Simulation summary

Within DFT (r2SCAN), NaLi2LuF6 (space group R3, rhombohedral) is found to have a net moment of 0.0 μB/atom.
Within DFT (r2SCAN), Cs2RuF8 (space group C2/m) is found to have a net moment of 0.4 μB/atom.
Within DFT (r2SCAN), TiTa2Se4 (space group C2/m, monoclinic) is found to have a net moment of 0.2 μB/atom.
Sr2Mg3O5 (space group P-1, triclinic) was studied in DFT (r2SCAN), where its net moment equals 0.0 μB/atom.
Within r²SCAN+rVV10, HfVAt6 (space group P-31m, trigonal) is found to have a net moment of 0.0 μB/atom.
Fe4Co8GaSi3 (space group R-3m, rhombohedral) was studied in DFT (r2SCAN), where its net moment equals 1.4 μB/atom.
Within r²SCAN+U, NaFeAs2O7 (space group C2, monoclinic) is found to have a net moment of 0.0 μB/atom.
EuNb2O6 (space group Pnma, orthorhombic) was studied in DFT (r2SCAN), where its net moment equals 0.0 μB/atom.
The (110) surface of MnFe4Ni5 (space group P4/m) (11.7 Å film) was studied in r²SCAN+rVV10, where its net moment equals 1.9 μB/atom.
Within DFT (r2SCAN), K2RuW3O12 (space group R-3m, rhombohedral) is found to have a net moment of 0.0 μB/atom.
Within DFT (r2SCAN), EuZnIn (space group Imm2, orthorhombic) (ε_biax = +1.6% in the (001) plane) is found to have a net moment of 2.4 μB/atom. Experiment gives unstrained EuZnIn (alloy, Imma) a saturation moment per atom of 2.333 μB (in a saturating field, 5 K, magnetisation).
perovskite SrFeO3 was studied in DFT (LDA), where its net moment equals 0.6 μB/atom. Measurements on it find a saturation moment per atom of 0.7 μB (in a saturating field, 4 K, pulsed-field magnetization along [111]).
Within DFT (r2SCAN), Cr4MnRh15 (space group P4/mmm) is found to have a net moment of 0.0 μB/atom.
Within DFT (r2SCAN), Ti2C (space group Fd-3m, cubic) is found to have a net moment of 0.0 μB/atom.
delafossite CuAlO2 (space group R-3m, rhombohedral) was studied in r²SCAN+U, where its net moment equals 0.0 μB/atom.
D022 VPt3 (uniaxial [110] strain of +0.75%) was studied in r²SCAN+D3(BJ), where its net moment equals 0.3 μB/atom. In experiments on unstrained VPt3 (I4/mmm), the saturation moment per atom is 0.025 μB (4.2 K, high-field magnetization to 150 kOe).
Cs4RhO5 (space group I4, tetragonal) was studied in DFT (r2SCAN), where its net moment equals 0.0 μB/atom.
Nb2PdSn2 (space group C2/m, monoclinic) was studied in DFT (r2SCAN), where its net moment equals 0.0 μB/atom.
Within r²SCAN+rVV10, NiTe (space group R-3m, rhombohedral) is found to have a net moment of 0.0 μB/atom.
ordered ScIn0.75Al0.25 (space group P4/mmm, tetragonal) was studied in DFT (r2SCAN), where its net moment equals 0.0 μB/atom.
MnCrO4 (space group P21/c, monoclinic) was studied in r²SCAN+U, where its net moment equals 0.0 μB/atom. In experiments on Mn0.5Cr0.5O2 (alloy, orthorhombically distorted rutile, CaCl2 type, Pnnm), the saturation moment per atom is 0.107 μB.
Within rMS-RPBEl, PdNi2 (space group P-3m1, trigonal) (ε_biax = +1.5% in the (0001) plane) is found to have a net moment of 0.6 μB/atom.
Li5TaO5 (space group C2/m, monoclinic) was studied in DFT (r2SCAN), where its net moment equals 0.0 μB/atom.
KMnO4 (space group P21/c, monoclinic) was studied in r²SCAN+rVV10, where its net moment equals 0.0 μB/atom.
CaNi3(CO3)4 (space group R32, rhombohedral) was studied in r²SCAN+U (remark: the magnetic order is undecided), where its net moment equals 0.1 μB/atom.
Within DFT (PBEsol), V2ZrPd4Ge2Si2 (space group Immm) is found to have a net moment of 0.2 μB/atom.
Within DFT (r2SCAN), La3AlSn3 (space group C2/m, monoclinic) is found to have a net moment of 0.1 μB/atom.
Within DFT (r2SCAN), ZrTi5N6 (space group C2/m, monoclinic) is found to have a net moment of 0.0 μB/atom.
Within DFT (r2SCAN), Zr2Mo3Mn (space group R-3m, rhombohedral) is found to have a net moment of 0.0 μB/atom.
MnPd8 (space group I4/mmm) was studied in HSEsol, where its net moment equals 0.8 μB/atom.
A (001) film of Ti2Co7 (about 12 Å thick, with Ir for the outermost Co) was studied in DFT (PBEsol), where its net moment equals 0.6 μB/atom.
Rb3Np(PO4)2 (space group P-3m1, trigonal) was studied in r²SCAN+U, where its net moment equals 0.0 μB/atom.